First-principles data

Formula & Space group & System & Method & Remark & Result & measured \\
\hline
t-CPPD (Ca$_2$P$_2$O$_7$·2H$_2$O) & - & - & r²SCAN & without LO-TO splitting & highest phonon wavenumber at q = 0 (without LO–TO splitting) 3494 cm^-1 & - \\
NaAu$_3$ZrTe$_4$ & P$\bar{4}$2m & -3.6% equibiaxial strain in (100), other strain components zero & DD-r2SCANH & - & calculated bandgap energy 1.48 eV & - \\
HfTiO4 & P-1 & (001) surface, ending in O over O and Hf, from the bulk band edges & HSE06 & - & surface ionization potential (IP) 8.78 eV & - \\
gadolinium sesquichloride (Gd$_2$Cl$_3$) & C2/m & - & r2SCAN+rVV10 shifted to the HSE06 gap & - & refractive index n for 589 nm light polarised at 17° to the c axis 2.34; refractive index at 589 nm in a direction 45° from the a axis 2.60; refractive index n$_b$ at 589 nm 2.78 & - \\
Cs$_3$Y$_2$Br$_9$ & R$\bar{3}$c & - & r2SCAN+rVV10 and r2SCAN & - & electron–LO-phonon coupling constant α$_e$ 9.96; Fröhlich electron-phonon coupling parameter for holes 6.61; averaged LO-phonon energy E$_{LO}$ 15 meV & - \\
Na6Pb3P4S16 & R3m & - & r²SCAN & - & largest linear electro-optic coefficient 9.18 pm/V; max. electro-optic FOM (n³r) 102 pm/V; largest n³r divided by the dielectric constant along the field 9.39 pm/V & - \\
TmAu$_3$ & Pmmn & - & revPBE+D3 & - & a-axis length 4.914 angstrom; cell length b 5.955 angstrom; lattice parameter c 5.071 angstrom & a = 5.068, b = 6.03, c = 4.93 Å (diffraction, on the paper's own axes) \\
Au3Cd2In & P-3m1 & - & PBEsol & - & magnetic moment per atom 0.00 μ_B/atom & - \\
Mg2GeO4 & Pnma & Ge vacancy & HSE06 & further charges may be stable & trap level E$_t$ − E$_v$ (+2/+1) 1.31 eV; trap depth E$_c$ − E$_t$ (+2/+1) 4.16 eV & - \\
SrCu$_2$O$_3$ & Cmmm & - & r²SCAN & - & elastic shear modulus 52.3 GPa; modulus of elasticity in tension 135 GPa; Poisson ratio (ν) 0.29; mass per unit volume 5.51 g/cm3; bulk modulus (K) 89.5 GPa; A$_U$ 3.3 & - \\
K$_3$ErY$_2$O$_6$ & C2/m & - & r²SCAN & - & conduction-band density-of-states effective mass 1.5 m0; effective density of states in the conduction band at 300 K 4.7e+19 per cm³; energy of the next conduction band above the lowest one 0.73 eV; hole mass 2.3 m0; density of states effective mass of holes 4.6 m0; effective density of states at the valence band edge at 300 K 2.5e+20 per cm³ & - \\
Ru2MoNiAl4 & P4mm & - & LAK & - & calculated bandgap energy 0.00 eV & - \\
CaPtO$_3$ & P6$_3$22 & - & r²SCAN & - & calculated bandgap energy 2.40 eV & - \\
BiOS & I4/mmm & - & r²SCAN & - & ion-clamped dielectric constant (r²SCAN) 8.90 & - \\
Rb3Ag3As2 & R-3m & - & PET-MAD-S 1.6+D3(BJ) (machine-learned potential) & - & E$_f$ -0.41 eV per atom & - \\
Hf$_2$Ni$_2$AlSb & I$\bar{4}$2d & - & r2SCAN + SOC & The undoped crystal's own electrons and holes change the coefficient by 10 μV/K or more up to 10¹⁹ per cm³ at 600 K and up to 10²⁰ at 900 K, and the second set's often at heavier doping and lower temperature too. Those values, of which some even have their sign reversed, hang on the gap, and on giving electrons and holes the same relaxation time. HSE06 gives these bands a gap of 0.59 eV & intrinsic carrier density at 300 K 5.7e+14 per cm³; intrinsic carrier density at 600 K 7.8e+17 per cm³; intrinsic carrier density at 900 K 1.2e+19 per cm³ & - \\